Simulation summary

| Compound | Symmetry | Case | Method | Result | lab value |
|---|---|---|---|---|---|
| CdCl2 | R-3m | - | LDA | calculated bandgap 3.12 eV | band gap 6.4 eV (single crystal, near-normal-incidence reflectance) |
| Cd2PI(11-20) | R3m, #160 | 4.3 Å slab | PBEsol | mean nearest-neighbor separation 2.539 Å; slab thickness between the outermost nuclei 3.029 Å; shortest interatomic distance 2.440 Å | - |